Measured properties

According to lab measurements, NbC (cubic close-packed, Fm-3m, 8 atoms per cell) has a cell volume V of 88.09 Å³.

In the laboratory, Cu2O (cuprite, simple cubic, Pn-3m, Z = 2, powder, 293 K, quoted earlier experiment) shows a cell volume V of 77.75 Å³.

In the laboratory, MgTiO3 (R-3, hexagonal axes, Z = 6, powder X-ray diffraction) shows a cell volume V of 307.9 Å³.

In the laboratory, Be2C (Fm-3m, 12 atoms per cell, diffraction) shows a cell volume V of 81.18 Å³.

According to lab measurements, BaS (cF8, Fm-3m, 8 atoms per cell) has a cell volume V of 259.7 Å³.

In the laboratory, GaSe (γ, R3m, hexagonal axes, Z = 6) shows a cell volume V of 290.7 Å³.

In the laboratory, Mn3O4 (I41/amd, Z = 4, diffraction) shows a cell volume V of 313.8 Å³.

In the laboratory, Cs2NaTiF6 (P-3m1, 30 atoms per cell, diffraction) shows a cell volume V of 524.2 Å³.

In the laboratory, SrB2Rh2 (Fddd, 40 atoms per cell, diffraction) shows a cell volume V of 600.7 Å³.

In the laboratory, Sn5Rh6B2 (P-62m, 13 atoms per cell) shows a cell volume V of 206.9 Å³.

In the laboratory, Sc5Ge3 (hexagonal, P63/mcm, Z = 2) shows a cell volume V of 321 Å³.

In the laboratory, NbN (fcc, Fm-3m, Z = 4, stoichiometric) shows a cell volume V of 84.72 Å³.

In the laboratory, Cs2PdCl4 (P4/mmm, Z = 1, quoted from Marchée and van Rosmalen) shows a cell volume V of 257.6 Å³.

In the laboratory, LaN (Fm-3m, Z = 4, diffraction) shows a cell volume V of 146.4 Å³.

In the laboratory, Cs2(AuCl2)(AuBr4) (tetragonal distorted perovskite, I4/mmm, 20 atoms per cell, powder X-ray diffraction) shows a cell volume V of 655.3 Å³.

According to lab measurements, C4H2O (C2/c, Z = 12, 200 K, diffraction) has a cell volume V of 850.3 Å³.

According to lab measurements, MnHO2 (P21/c, 16 atoms per cell, diffraction) has a cell volume V of 135.2 Å³.

According to lab measurements, CoCu2SiS4 (I-42m, 16 atoms per cell, diffraction) has a cell volume V of 285.9 Å³.

According to lab measurements, Na4Mn2O5 (Fddd, Z = 8, diffraction) has a cell volume V of 1061 Å³.

According to lab measurements, Ho4CdNi (F-43m, 96 atoms per cell, Guinier powder X-ray diffraction) has a cell volume V of 2404 Å³.

In the laboratory, InSb (zincblende, F-43m, Z = 4, 300 K, approximate) shows a cell volume V of 274.6 Å³.

According to lab measurements, SiO2 (alpha quartz, P3121, 9 atoms per cell, 298 K, X-ray powder diffraction) has a cell volume V of 113 Å³.

According to lab measurements, Co2MnSi (L2_1 Heusler, Fm-3m, Z = 4) has a cell volume V of 180.7 Å³.

According to lab measurements, KAsF6 (R-3m, hexagonal axes, 24 atoms per cell, diffraction) has a cell volume V of 338.7 Å³.